## CaAu<sub>2</sub>SnSe<sub>4</sub> (I222), conduction electrons
HSE06+SOC results
peak thermoelectric power factor per relaxation time at 300 K: 6.5 ×10¹⁰ W/(m K² s)
peak thermoelectric power factor per relaxation time at 600 K: 13 ×10¹⁰ W/(m K² s)
peak thermoelectric power factor per relaxation time at 900 K: 20 ×10¹⁰ W/(m K² s)

## Ni2AlO4 (Fd-3m), (100) surface, ending in half a plane of Al over Ni2O4
r2SCAN meta-GGA results
half the trace of the surface stress tensor (tensile positive): 0.7 N/m

## FeAl<sub>2</sub>SnO<sub>6</sub> (P1)
r2SCAN+U results
Pugh's ratio B/G: 2.13
longitudinal acoustic velocity: 7.76 km/s
transverse wave speed c<sub>T</sub>: 4.17 km/s
average acoustic velocity: 4.66 km/s
T<sub>D</sub>: 646 K
κ<sub>L</sub>,min: 1.9 W/mK

## RuGa<sub>2</sub> (Fddd)
r2SCAN meta-GGA results
DOS effective mass m<sub>d</sub>* of the conduction band: 3.7 m0
conduction-band effective DOS at 300 K: 1.8e+20 cm^-3
energy separation to the next conduction band: 0.24 eV
hole effective mass: 0.21 m0
density of states effective mass of holes: 0.21 m0
300 K effective density of valence-band states N<sub>V</sub>: 2.5e+18 cm^-3

## Nb<sub>2</sub>Pt (I4/mcm), (001) in-plane biaxial strain of -1.6%
PET-MAD-S 1.6 (machine-learned potential) results
elastic strain energy: 9.421 meV per atom
mean in-plane stress σ<sub>∥</sub> (positive = tensile): -5.267 GPa

## pyrochlore Lu2V2O7 (Fd-3m)
r2SCAN+U results
V atomic magnetic moment μ(V): 0.84 Bohr magnetons
observed: ordered moment = 0.95 μB (powder, for V, 5 K, SQUID saturation moment per V)

## MgZnSe<sub>2</sub> (P-4m2), Se vacancy defect (v<sub>Se</sub>)
HSE06 hybrid DFT results
trap level E<sub>t</sub> − E<sub>v</sub> (2+/0): 1.69 eV
trap depth E<sub>c</sub> − E<sub>t</sub> (2+/0): 1.25 eV
trap level E<sub>t</sub> − E<sub>v</sub> (0/-): 2.88 eV
trap depth E<sub>c</sub> − E<sub>t</sub> (0/-): 0.06 eV

## RbTmP<sub>4</sub>O<sub>12</sub> (P2<sub>1</sub>/c), Mg-for-Tm substitution (Mg<sub>Tm</sub>)
r2SCAN with HSE06 band edges results
remark: further charges may be stable
non-4f unpaired-electron count for net charge 0: 1
non-4f unpaired-electron count for net charge -1: 0.00